Calculated properties

TM gives L12 FePd3 (Pm-3m) a net magnetic moment μ of 1.1 μ_B/atom. In the lab, it shows a saturation moment per atom of 1.1 μB (magnetic induction). DFT (r2SCAN) predicts that IrNi4V (Cmcm, no. 63) has an average volume per atom of 11 Å³ per atom. vdW-DF-cx predicts that Ti2Ni2Zn3 (C2/m) (on the lattice of Hf2Ni2Zn3) has a calculated energy band gap of 0.0 eV. r²SCAN+rVV10 with HSE06 band edges predicts that the Te vacancy (V_{Te}) in BiSiTe3 (P-31m, no. 162) (remark: further charges may be stable) has a (+2/0) level relative to the valence band maximum of 0.09 eV, a (+2/0) level's depth below the conduction band minimum of 1.09 eV, a (0/−2) level relative to the valence band maximum of 0.73 eV and a (0/−2) level's depth below the conduction band minimum of 0.45 eV. DFT (r2SCAN) predicts that Os3FeMn (Cmcm, no. 63) has a net magnetic moment μ of 0.0 μ_B/atom. DFT (r2SCAN) gives Y2Pt2Ga (Immm) a n(Ga 4p) per atom summed over filled states of 2.5 and a barycentre of the filled part of the Ga 4p band referenced to the Fermi energy of -2.90 eV. DFT (r2SCAN) predicts that the Ge/Si(110) heterojunction with N on an interfacial Ge or Si site (1.59·10¹⁴ at./cm²) (remark: another sort of site lies lower) has an E_rel of an interstitial in bulk Si vs. the main interface site of -0.25 eV, an energy on the substitutional site in the interior of Si relative to the main interface site of 0.17 eV, an energy on the substitutional site in the fifth atomic layer of Si relative to the main interface site of 0.17 eV, an energy change on moving the impurity from the main interface site to a substitutional site in the third atomic layer of Si of 0.16 eV, an energy at an interstitial site in the interface with respect to the main interfacial site of -0.27 eV and an E(Si site, 2nd atomic layer of Si) − E(main interface site) of 0.10 eV. PBEsol+DMFT gives MoPtPdCu (F-43m) (on the lattice of CoPtPdCu) a max. long-lived d moment (PM state) of 0.343 Bohr magnetons, a maximum instantaneous local moment of a d shell of 1.825 Bohr magnetons and a m*/m_band of 1.174. DFT (r2SCAN) gives K3VO10S2 (P2_1, no. 4) (remark: signs depend on the cell's orientation) a d22 coefficient for second-harmonic generation of 2.44 pm/V, a d16 coefficient for second-harmonic generation of 0.50 pm/V, a d14 coefficient for second-harmonic generation of 0.41 pm/V and a d23 coefficient for second-harmonic generation of -0.06 pm/V. DFT (r2SCAN) predicts that Ga3PtHf4 (Pmm2, no. 25) has a Drude plasma frequency of 3.24 eV, an rms electron group velocity at EF of 3.89 ×10⁵ m/s, a bulk resistivity × electron mean free path of 19.3 ×10⁻¹⁶ Ω m², an ωp,min of 1.91 eV, a highest plasma frequency ωp in any direction of 4.07 eV and a product of bulk resistivity and mean free path (ρ0λ) along the optimal axis of 12.3 ×10⁻¹⁶ Ω m². r²SCAN with HSE06 band edges gives Fe on Nb's site in CuNb3O8 (P21/c) (site 4e at 0.25 0.75 0.42) (remark: further charges may be stable) a no. of unpaired e⁻ (charge -2) of 5 and a no. of unpaired e⁻ (charge -3) of 4. DFT (LDA) predicts that NbWSe2S2 (P3m1, no. 156) ((4,4) superlattice) (remark: doubtful: it includes the strain energy of another functional's geometry) has an enthalpy of formation of -0.9 eV per atom. hybrid DFT (HSE06) gives PbNiH6 (R-3m, no. 166) a calculated Eg^dir of 3.230 eV and a hole effective mass (harmonic mean over directions) of 0.394 mₑ. DFT (r2SCAN) gives CuCr3Ta2 (P6_3/mmc, no. 194) a logarithmic derivative of the magnetic moment with respect to volume of 15.1 and a bulk modulus −V(∂P/∂V) of 183 GPa. r²SCAN+rVV10 predicts that ZrY2GeSe6 (P2/c, no. 13) has an average volume per atom of 27 Å³ per atom. r²SCAN+rVV10 gives ZnGaPS (R3m) (temperature: 300) a largest principal value of the r2SCAN BTE lattice thermal conductivity tensor at 300 K of 36.05 W/mK, an isotopically pure average lattice thermal conductivity at 300 K (r2SCAN, BTE) of 36.05 W/mK, a four-phonon scattering fraction for heat-carrying modes at 300 K from the Boltzmann transport equation with r2SCAN of 11.5 %, a phonon mean free path at 50% cumulative lattice thermal conductivity at 300 K (BTE, r2SCAN) of 465.4 nm, a lattice thermal conductivity κa at 300 K from r2SCAN BTE calculations of 33.46 W/mK and a component of the lattice thermal conductivity tensor along b at 300 K (DFT-r2SCAN, BTE) of 33.46 W/mK.